Calculations on C2 Ga1 Hf4 N1 (R-3m, rhombohedral) (spin polarisation off) with r2SCAN meta-GGA yield a volume of 14.0 Å³/atom. With r2SCAN meta-GGA, we obtain for Co2 Sc2 Ti1 (C2/c, monoclinic) a volume of 16.5 Å³/atom. With r²SCAN+rVV10, we obtain for C1 Ga1 (P-3m1, trigonal) a volume of 12.3 Å³/atom. Calculations on Al1 F3 H2 O2 Pb1 (P-1, triclinic) with r²SCAN+rVV10 yield a volume of 10.8 Å³/atom. In experiments on it, the volume is 11.03 Å³/atom (diffraction). With r²SCAN+rVV10, we obtain for Br2 Cl6 Cs1 Pu1 (P-1, triclinic) a volume of 31.1 Å³/atom. With HSE06 hybrid DFT, we obtain for Ag1 I6 Na1 (P-1, triclinic) (under biaxial strain of +1.5% in the (001) plane) a volume of 47.1 Å³/atom. Calculations on Cr2 Ge2 Sc1 (I4/mmm, tetragonal) with SOGGA yield a volume of 15.5 Å³/atom. With r2SCAN meta-GGA, we obtain for a random alloy of Cd0.125Zn0.875GeP2 (I-42d) a volume of 20.2 Å³/atom. With r2SCAN meta-GGA, we obtain for Mg1 Pt1 Sm1 (P-62m, hexagonal) a volume of 21.9 Å³/atom. Experiment gives Mg1 Pt1 Sm1 (P-62m) a volume of 21.82 Å³/atom (diffraction). Calculations on Cs2ScAlC4O12 (P-1) with r2SCAN meta-GGA yield a volume of 14.0 Å³/atom. Calculations on Al5 Cu1 Ti1 (P4/mmm, tetragonal) with DFT-LDA yield a volume of 15.1 Å³/atom. Calculations on TiMnSb (P4/nmm) with r2SCAN meta-GGA yield a volume of 18.5 Å³/atom.